Calculated properties

At the r²SCAN with HSE06 band edges level, La on Sr's site in BaSr3O4 in Cmmm (site 2b at 0.5 0 0) shows a transition level above valence band (+1/0) of 4.16 eV and a transition level below conduction band (+1/0) of 0.01 eV. Experimentally, FePO4 (P3121) has a bulk modulus of 24.2 GPa (high-pressure neutron powder diffraction). According to r²SCAN+U, olivine ferric phosphate has a bulk modulus of 61 GPa. At the hybrid DFT (HSE06) level, SnHgAsSb in R3m, #160 shows a calculated band gap of 0.00 eV. According to DFT (r2SCAN), intermetallic Ta2MnAl3 in P6_3/mmc, #194 has a states at the Fermi level of 0.47 per eV per atom. At the hybrid DFT (HSE06) level, intermetallic Mo6IrCu in P4/mmm, #123 (remark: doubtful: it includes the strain energy of another functional's geometry) shows an energy of formation of 0.19 eV/atom. According to HSE06+SOC, holes in InGa2As3 in Cc has a Seebeck coefficient at 600 K (doping 1e+18 per cm³) of 544 μV/K, a Seebeck coefficient at 600 K (doping 1e+19 per cm³) of 348 μV/K, a Seebeck coefficient at 600 K (doping 1e+20 per cm³) of 175 μV/K and a Seebeck coefficient at 600 K (doping 1e+21 per cm³) of 72 μV/K. At the DFT (r2SCAN) level, intermetallic Ba4Ag3Au in Pmm2, #25 shows a plasma frequency of 3.56 eV, a rms Fermi velocity of 4.84 ×10⁵ m/s, a resistivity times mean free path of 19.9 ×10⁻¹⁶ Ω m², a lowest plasma frequency of 2.67 eV, a highest plasma frequency of 4.30 eV and a resistivity times mean free path along best axis of 13.9 ×10⁻¹⁶ Ω m². At the DFT (r2SCAN) level, the lanthanum nickel germanide La3NiGe2 in Pnma, #62 shows a log moment slope with log volume of 1.72 and a hydrostatic bulk modulus of 53.9 GPa. At the r²SCAN+rVV10 level, the 193Ir nuclear gamma resonance (NGR) spectrum of intermetallic Sr2MgIr in R3m, #160 shows an isomer shift against Ir metal (Ir) of 1.70 mm/s. According to r²SCAN+rVV10, C8H18N2O4 in C2/m, #12 has an energy above hull of 95 meV/atom, a cohesive energy of 4.34 eV/atom and a density of 1.36 g/cm³. At the DFT (r2SCAN) level, intermetallic BaMgSn in Pnma, #62 (300 K) shows a lattice thermal conductivity (a) of 2.4 W/(m K), a lattice thermal conductivity (b) of 2.7 W/(m K) and a lattice thermal conductivity (c) of 1.8 W/(m K). At the r²SCAN+rVV10 level, NaBrF6 in C2/m, #12 shows an energy above hull of 19 meV/atom, a cohesive energy of 2.51 eV/atom and a density of 3.27 g/cm³. According to r²SCAN+rVV10, C24H24MnN6O8S2 in P-1 has a site moments (Mn) of 4.20 μB. At the DFT (LDA) level, the rubidium lead zinc fluoride Rb2PbZnF6 in Fm-3m, #225 shows a volume of 16.3 Å³/atom. At the r²SCAN+U level, Sr2BiNiO6 in I4/m shows an electron mass (in the ab plane) of 3.3 m_e and an electron mass (along c) of 0.47 m_e. According to MACE-MPA-0 (machine-learned potential), intermetallic Ti3Rh2Ag in P4/mmm, #123 has a lowest optical phonon at the zone centre (negative if imaginary) of 71.03 cm⁻¹. At the PET-OMAD-S (machine-learned potential) level, SnPb5S4Se2 in P-3m1, #164 shows a lowest optical phonon at the zone centre (negative if imaginary) of 24.55 cm⁻¹. At the r²SCAN+rVV10 level, the strontium lanthanum arsenide Sr3LaAs3 in P2_13, #198 shows a bulk over shear modulus of 1.60, a longitudinal sound speed of 4.06 km/s, a transverse sound speed of 2.37 km/s, a mean sound speed of 2.63 km/s, a Debye temperature of 253 K and a minimum lattice thermal conductivity of 0.51 W/(m K). According to DFT (r2SCAN), PdCuAg in C2/m has a permittivity at 633 nm (ε1) of -8.8 and a permittivity at 633 nm (ε2) of 14. At the DFT (r2SCAN) level, intermetallic Fe2PtCu in Pmmn, #59 shows a states at Fermi level with spin-orbit coupling of 0.49 per eV per atom and a cohesive energy with spin-orbit coupling of 4.68 eV/atom. According to r²SCAN+rVV10, hexagonal Cr2AlC(0001)/rhombohedral YOF(0001) (remark: this method failed a lab check: work of separation) has a work of separation of 0.69 J/m². At the r²SCAN+U level, Fe5CrP6O24 in R3, #146 shows an elastic constant (C15) of -0.8 GPa. According to DFT (PBEsol), YSc3O8 in Cm (+1.6% biaxial strain in the (010) plane, other dimensions held) has a lowest optical phonon at the zone centre (negative if imaginary) of 144.7 cm⁻¹, a mean electronic relative permittivity of 4.734 and a long-wavelength refractive index (mean over directions) of 2.176. At the r²SCAN+U shifted to the HSE06 gap level, TiWP3O12 in R3c, #161 shows a refractive index at 589 nm (across c) of 2.03 and a refractive index at 589 nm (along c) of 2.21.